* Y2FeZn intermetallic (space group P4/mmm): DFT (r2SCAN) hull distance 139 meV atom⁻¹, E_coh 3.66 eV per atom, density of states at the Fermi level 0.98 per eV per atom, unenhanced Sommerfeld coefficient γ 9.20 mJ/(mol K²), volumetric mass density 5.65 g cm⁻³
* cubic perovskite BaVO3: DFT (r2SCAN) hull distance 78 meV atom⁻¹, E_coh 6.00 eV per atom, density of states at the Fermi level 0.30 per eV per atom, unenhanced Sommerfeld coefficient γ 3.50 mJ/(mol K²), volumetric mass density 6.44 g cm⁻³
* BaPt4Zn6 (space group P-6m2): DFT (r2SCAN) hull distance 64 meV atom⁻¹, E_coh 3.61 eV per atom, density of states at the Fermi level 0.36 per eV per atom, unenhanced Sommerfeld coefficient γ 9.2 mJ/(mol K²), volumetric mass density 11.3 g cm⁻³, ΔEf with SOC -0.530 eV per atom
* CuZnW2O8 (copper zinc tungsten oxide) (space group P1): harmonic phonons (r2SCAN+U, with PBEsol+U's Born charges) S_vib (298 K, r2SCAN+U) 232 J/(mol K), vibrational heat capacity Cv at 298 K from r2SCAN+U harmonic phonons 222 J/(mol K), wavenumber of the softest cell-doubling mode from r²SCAN+U (negative when imaginary) 50 cm-1, first phononic bandgap edge ratio f_upper/f_lower from r2SCAN+U (1 when there is no gap) 1, r2SCAN+U maximum zone-center phonon frequency without the nonanalytic correction 902 cm-1, largest imaginary phonon frequency (r2SCAN+U, reported as negative, 0 if none) 0 cm-1
* beta-GaN: DFT-PBEsol αV/3 (300 K) 3.869 ppm/°C, average Grüneisen parameter at room temperature 0.843, CP(T = 300 K) 35.60 J/(mol K), absolute entropy at 298.15 K 32.90 J/(mol K); vs experiment: GaN (P63mc): heat capacity 35.4 J/(mol K) (single crystal, 298 K, DSC), standard entropy 36.4 J/(mol K) (at 298 K, by low-temperature heat-capacity calorimetry); GaN (hexagonal, P63mc): linear thermal expansion coefficient 5.59 10⁻⁶/K
* CaLa4Fe (space group P21/m): DFT (r2SCAN) hull distance 164 meV atom⁻¹, E_coh 3.58 eV per atom, density of states at the Fermi level 0.95 per eV per atom, unenhanced Sommerfeld coefficient γ 13.50 mJ/(mol K²), volumetric mass density 5.10 g cm⁻³
* TiSn2 intermetallic (space group I4/mcm): DFT (r2SCAN) hull distance 69 meV atom⁻¹, E_coh 3.92 eV per atom, density of states at the Fermi level 0.37 per eV per atom, unenhanced Sommerfeld coefficient γ 2.61 mJ/(mol K²), volumetric mass density 6.78 g cm⁻³, ΔEf with SOC -0.182 eV per atom
* NbNi4Cu intermetallic (space group F-43m): DFT (r2SCAN) hull distance 21 meV atom⁻¹, E_coh 4.99 eV per atom, density of states at the Fermi level 0.50 per eV per atom, unenhanced Sommerfeld coefficient γ 7.14 mJ/(mol K²), volumetric mass density 9.18 g cm⁻³